First-principles data

* Ba$_{2}$Sr$_{3}$Au$_{4}$ (space group P2$_{1}$/c, monoclinic): DFT (r2SCAN) field gradient Vzz (Ba) 3.87 ×10²¹ V/m², field gradient's asymmetry (Ba) 0.87, quadrupole coupling size (Ba) 22.1 MHz, highest NQR line (Ba) 12.3 MHz
* Cs$_{2}$SnI$_{6}$ (space group Fm$\bar{3}$m, cubic): r²SCAN+rVV10 computed least direct gap 0.26 eV, computed band gap with spin-orbit coupling 0.18 eV
* Ca$_{4}$VO$_{5}$ (space group C2/m, monoclinic): DFT (r2SCAN) bulk modulus 125 GPa
* BaNiSn$_{3}$ (space group I4mm, tetragonal): DFT (r2SCAN) (remark: metallic, and in good metals electrons carry most of the heat) electronic thermal conductivity by Wiedemann Franz at 300 K 35 W/(m K), bulk over shear modulus 1.79, longitudinal sound speed 3.89 km/s, transverse sound speed 2.20 km/s, mean sound speed 2.45 km/s, Debye temperature 247 K, minimum lattice thermal conductivity 0.53 W/(m K)
* Fm-3m CoSi2(111) on C2/c Ta2O5(110): r²SCAN+rVV10 (remark: this method failed a lab check: work of separation) work of separation 1.26 J/m²
* LaGeO2(PO4) (space group P2/c): r²SCAN+rVV10 energy of formation -2.73 eV per atom
* PbHfGeO$_{5}$ (space group C2/c, monoclinic): r²SCAN shifted to the HSE06 gap refractive index at long wavelengths 2.03, electronic permittivity 4.10, refractive index at 589 nm 2.07, birefringence at long wavelengths 0.046, birefringence at 589 nm 0.047, Abbe number 31
* SrCuBi (space group P6$_{3}$/mmc, hexagonal), dilute La solute: r²SCAN+rVV10 (remark: it replaces Sr) heat of solution at saturation 0.89 eV, change of volume -5.2 Å³ per solute atom
* Pr$_{2}$(HPO$_{3}$)$_{3}$·H$_{2}$O (space group P2$_{1}$/c, monoclinic), Pr interstitial, in equilibrium with the host's decomposition products: r²SCAN with HSE06 band edges formation energy with Fermi level at valence band top (charge -3) 25.76 eV
* La$_{2}$Ag$_{3}$ZnGa$_{4}$ (space group P$\bar{4}$m2, tetragonal): DFT (r2SCAN) electrons per atom (filled shells, Zn 3d) 9.9, band centre from the Fermi level (filled shells, Zn 3d) -7.30 eV, electrons per atom (filled shells, Ga 4s) 1.3, band centre from the Fermi level (filled shells, Ga 4s) -6.30 eV, electrons per atom (filled shells, Ga 4p) 2.5, band centre from the Fermi level (filled shells, Ga 4p) -2.39 eV
* Y$_{4}$Zr$_{2}$In$_{3}$N$_{3}$ (space group C2/c, monoclinic): DFT (r2SCAN) electrons per atom (filled shells, Y 4d) 1.8, band centre from the Fermi level (filled shells, Y 4d) -2.30 eV, electrons per atom (filled shells, Zr 4d) 2.6, band centre from the Fermi level (filled shells, Zr 4d) -2.36 eV, electrons per atom (filled shells, In 5s) 1.2, band centre from the Fermi level (filled shells, In 5s) -5.25 eV
* KDyS$_{2}$ (space group R$\bar{3}$m, rhombohedral), 600 K: r²SCAN+rVV10 lattice thermal conductivity (a) 2.9 W/(m K), lattice thermal conductivity (b) 2.9 W/(m K), lattice thermal conductivity (c) 1.5 W/(m K)
* D019 Ni$_{3}$Sn, uniaxial strain ε = +2.4% along [1$\bar{1}$00]: MACE-MPA-0 (machine-learned potential) energy relative to the unstrained cell 3.842 meV/atom, uniaxial stress, positive in tension 3.905 GPa
* ZrCo$_{2}$Al$_{5}$ (space group I4/mmm, tetragonal): DFT (r2SCAN) elastic constant (C11) 255 GPa, elastic constant (C12) 60.8 GPa, elastic constant (C13) 84.9 GPa, elastic constant (C33) 220 GPa, elastic constant (C44) 110 GPa, elastic constant (C66) 121 GPa
* BaLa$_{2}$SnO$_{6}$ (space group R3, rhombohedral): HISS+SOC computed smallest direct gap 5.867 eV
* Fe$_{4}$Pd$_{4}$Pt (space group I4/mmm, tetragonal): DFT (r2SCAN) states at the Fermi level 0.77 per eV per atom
* C$_{6}$H$_{10}$N$_{8}$O$_{12}$Sr (space group C2/c, monoclinic): r²SCAN+rVV10 volume 9.7 Å³ per atom [measured: volume 10.32 Å³/atom (296 K, diffraction)]
* LaAgOSe (space group P4/nmm, tetragonal): DFT (r2SCAN) electron mass (in the ab plane) 0.31 m_e, electron mass (along c) 0.37 m_e
* K2CrO3(SO4) (space group P21/c): r²SCAN with spin–orbit coupling r2SCAN gap with the coupling 2.77 eV
* HfO$_{2}$ (space group P4$_{2}$/nmc, tetragonal), (110) plane strained biaxially by -1.5%: PET-OMAD-S (machine-learned potential) volume 10.6 Å³ per atom [measured: unstrained HfO2 (P21/c): volume 11.53 Å³/atom (diffraction)]
* Ag$_{3}$TaSe$_{4}$ (space group P$\bar{4}$3m, cubic): r²SCAN and r²SCAN+rVV10 (remark: signs depend on the cell's orientation) Pockels coefficient (r41) 0.26 pm/V
* P63/mmc Mg(0001) on Fd-3m Ge(111): r²SCAN+rVV10 (remark: this method failed a lab check: work of separation) work of separation 1.57 J/m²
* Pd$_{5}$Ga$_{3}$ (space group Pbam, orthorhombic): DFT (r2SCAN) volume 14.6 Å³ per atom [measured: volume 14.35 Å³/atom (diffraction)]
* Sr$_{6}$CdZr(BO$_{3}$)$_{6}$ (space group R$\bar{3}$, rhombohedral): DFT (r2SCAN) (remark: without LO-TO splitting) top optical phonon 1340 cm⁻¹
* ZrVAt$_{6}$ (space group P$\bar{3}$1m, trigonal): DFT (r2SCAN) mean spins with what they induce (V) 2.9 μB
* C$_{6}$Cl$_{4}$O$_{2}$ (space group P2$_{1}$/c, monoclinic), under biaxial strain of +1.5% in the (001) plane, other dimensions fixed: r²SCAN+rVV10 (remark: doubtful) hole mass (harmonic mean over directions) 2.704 m_e
* Li6NiF8 (space group Fm-3m): hybrid DFT (HSE06) computed band gap 6.71 eV
* film of F$\bar{4}$3m zinc selenide (110) on R$\bar{3}$m KErS$_{2}$(10$\bar{1}$4): r²SCAN+rVV10 work of separation 0.537 J/m², shortest distance across 2.39 Å, interface dipole 1.19 eV
* YBO$_{2}$Se (space group Cmc2$_{1}$, orthorhombic): DFT-PBEsol mean electron mass 1.50 electron masses
* LuAg(SO$_{4}$)$_{2}$ (space group P2$_{1}$/m, monoclinic): DFT (r2SCAN) hole mass (along b) 1.3 m_e, hole mass (along a) 4.8 m_e
* Ruddlesden–Popper Li$_{2}$SrTa$_{2}$O$_{7}$ (space group Cmcm, orthorhombic), 300 K: DFT (r2SCAN) median speed (heat carriers along the worst direction) 2.8 km/s, median lifetime (heat carriers along the worst direction) 17 ps
* K$_{3}$NdAc$_{2}$Se$_{6}$ (space group C2/m, monoclinic): r²SCAN+rVV10 (remark: 4f levels left out) energy above hull 7 meV/atom, density 5.02 g/cm³, formation energy with spin-orbit coupling -2.057 eV/atom